Calculated properties

formula & space group & theory & C$_{V}$ at 50 K [J/(mol K)] & C$_{V}$ at 100 K [J/(mol K)] & C$_{V}$ at 200 K [J/(mol K)] & C$_{V}$ at 298 K [J/(mol K)] & C$_{V}$ at 600 K [J/(mol K)] & C$_{V}$ at 1000 K [J/(mol K)] & measured \\
\hline
monoclinic MgHg$_{2}$Te$_{3}$ & Cc, No. 9 & r²SCAN+rVV10 & 80.4 & 118.2 & 139.2 & 144.6 & 148.2 & 149.4 & - \\
trigonal Bi$_{4}$GeTe$_{7}$ & P-3m1, No. 164 & r²SCAN+rVV10 & 188 & 263 & 289 & 295 & 298 & 299 & - \\
trigonal ZnNiCoF$_{6}$ & P-31c, No. 163 & r²SCAN+U & 27.0 & 85.5 & 162.0 & 191.7 & 215.1 & 221.4 & - \\
orthorhombic Sr$_{3}$V$_{2}$H$_{2}$O$_{5}$ & Immm, No. 71 & r2SCAN & 32 & 98 & 179 & 220 & 268 & 286 & - \\
michenerite (BiPdTe) & - & r²SCAN+rVV10 & 36.6 & 60.3 & 70.8 & 72.9 & 74.4 & 74.7 & - \\
orthorhombic Rb$_{2}$Pt(CN)$_{4}$ & Imma, No. 74 & r2SCAN & 85 & 129 & 182 & 208 & 236 & 253 & - \\
triclinic Sn$_{2}$GeF$_{6}$ & P-1, No. 2 & r2SCAN & 71.1 & 128.7 & 182.7 & 202.5 & 218.7 & 222.3 & - \\
monoclinic BiRuO$_{4}$ & Pc, No. 7 & r2SCAN & 24.0 & 53.4 & 97.2 & 119.4 & 140.4 & 146.4 & - \\
orthorhombic MnScGaS$_{4}$ & Pnma, No. 62 & r2SCAN & 37.1 & 91.0 & 141.4 & 158.2 & 170.1 & 172.9 & - \\
triclinic Cs$_{2}$Al$_{2}$O(PO$_{4}$)$_{2}$ & P-1, No. 2 & r2SCAN & 76 & 129 & 201 & 250 & 324 & 354 & - \\
orthorhombic Ca$_{3}$Ti$_{2}$O$_{7}$ & Cmc2$_{1}$, No. 36 & r2SCAN & 26 & 92 & 190 & 235 & 280 & 292 & heat capacity 239.59 J/(mol K) (298 K) \\
tetragonal CdZn$_{4}$O$_{5}$ & I-4m2, No. 119 & r2SCAN & 47 & 96 & 166 & 202 & 236 & 244 & - \\
tetragonal Ta$_{3}$Ge & I-4, No. 82 & r2SCAN & 33.2 & 68.0 & 89.2 & 94.8 & 98.4 & 99.2 & - \\
C16 Zr2Ni & I4/mcm & r2SCAN & 24.0 & 52.8 & 68.1 & 71.7 & 74.1 & 74.4 & - \\
NdPO4 & P6222 & r2SCAN & 18.0 & 46.2 & 80.4 & 100.8 & 130.2 & 141.6 & NdPO4 (P21/c): heat capacity 104.8 J/(mol K) (298 K, calorimetry) \\
monoclinic HfZrS$_{6}$ & Pm, No. 6 & r²SCAN+rVV10 & 36.8 & 94.4 & 155.2 & 176.0 & 192.8 & 196.8 & - \\
CaMg2CrN4 & Pmn21 & r2SCAN & 14.4 & 48.0 & 107.2 & 141.6 & 180.8 & 192.0 & - \\
tetragonal MgHgCd$_{2}$S$_{4}$ & I-42m, No. 121 & r²SCAN+rVV10 & 65.6 & 114.4 & 165.6 & 182.4 & 195.2 & 197.6 & - \\
BiSeBr & Pnma & r²SCAN+rVV10 & 40.2 & 61.2 & 70.8 & 72.9 & 74.4 & 74.7 & - \\
orthorhombic Dy(SeO$_{3}$)Cl & Pnma, No. 62 & r2SCAN & 35.4 & 69.6 & 103.8 & 120.6 & 139.8 & 145.8 & - \\
hexagonal Ba$_{3}$ZnRu$_{2}$O$_{9}$ & P6$_{3}$/mmc, No. 194 & r2SCAN & 69 & 156 & 258 & 306 & 354 & 366 & - \\
orthorhombic SrYAgTe$_{3}$ & Pnma, No. 62 & r²SCAN+rVV10 & 79.8 & 124.2 & 142.2 & 146.4 & 148.8 & 149.4 & - \\
monoclinic Gd$_{2}$Hf$_{2}$O$_{7}$ & C2/m, No. 12 & r2SCAN & 48 & 110 & 182 & 219 & 256 & 267 & Gd2Hf2O7 (Fd-3m): heat capacity 224.2 J/(mol K) (298.15 K, adiabatic calorimetry) \\
orthorhombic Sc$_{4}$As$_{3}$Te & Cmmm, No. 65 & r2SCAN & 48.0 & 122.4 & 174.4 & 187.2 & 196.8 & 198.4 & - \\